DFT results

* SrGa2Sb2O7 (space group R32), electrons: r2SCAN with spin–orbit coupling absolute Seebeck coefficient S(T = 600 K) at doping level N = 1e+18 cm⁻³ -672 μV/K, absolute Seebeck coefficient S(T = 600 K) at doping level N = 1e+19 cm⁻³ -474 μV/K, absolute Seebeck coefficient S(T = 600 K) at doping level N = 1e+20 cm⁻³ -275 μV/K, absolute Seebeck coefficient S(T = 600 K) at doping level N = 1e+21 cm⁻³ -86 μV/K
* ZrPt$_{6}$Al (space group P4/mmm, no. 123): r2SCAN meta-GGA first-neighbor distance r(Pt–Al) 2.76 Å, Pt–Pt nearest-neighbor distance 2.76 Å, first-neighbor distance r(Zr–Pt) 2.81 Å
* La6Sb5P (space group C2/m): HSE06 hybrid DFT theoretical electronic band gap E$_{g}$ with SOC included 0.00 eV
* Al$_{3}$N$_{2}$P (space group P31m, no. 157): DFT (PBEsol) CBM effective mass 0.24 m_e
* Y$_{6}$Mg$_{23}$Ga (space group Fm-3m, no. 225): r2SCAN meta-GGA atomic volume 24.5 Å³ per atom
* beta-elemental tin, (100)-plane biaxial strain: +1.6%, cell clamped out of plane: MACE-MPA-0 (machine-learned potential) energy difference ΔE with respect to the unstrained lattice 4.349 meV atom⁻¹, mean biaxial stress (tension positive) 1.470 GPa
* LaCuO3 (space group Pm-3m): SevenNet-0 (machine-learned potential) atomic volume 11.6 Å³ per atom; vs measured: LaCuO3 (P4/mmm): volume 11.59 Å³/atom (diffraction)
* BaYPd$_{2}$P$_{2}$ (space group P-3m1, no. 164): r2SCAN meta-GGA theoretical band gap 0.00 eV
* Hf$_{4}$N$_{3}$ (space group R-3m, no. 166): r2SCAN meta-GGA unit-cell edge length a 3.203 Å, c-axis length 31.01 Å, mass per unit volume 13.66 g/cm³, ⟨d$_{NN}$⟩ 2.245 Å, shortest N–neighbor distance in the first coordination shell 2.221 Å, longest N–neighbour distance in the first coordination sphere 2.284 Å; vs measured: a = 3.214, c = 31.12 Å (ζ, X-ray powder diffraction)
* Sr$_{3}$LaRhO$_{6}$ (space group R-3c, no. 167), T = 300 K: r2SCAN meta-GGA a-axis lattice thermal conductivity of a single 100 nm grain 2.3 W/(m K), lattice thermal conductivity along the b axis within a single 100 nm grain 2.3 W/(m K), intragrain lattice thermal conductivity along c for a grain size of 100 nm 3.6 W/(m K)
* MoCo8 (space group I4/mmm): r2SCAN meta-GGA ρλ product along the least favorable axis 10.4 ×10⁻¹⁶ Ω m², transport spin polarization P$_{t}$ -12 %
* alpha-gallium mononitride, B on the Ga site paired with a Ga interstitial: r2SCAN meta-GGA (remark: B_Ga–Ga_i(+3) has rearranged away from the named sites) charge-state transition level (3+/1+) referenced to the VBM 1.25 eV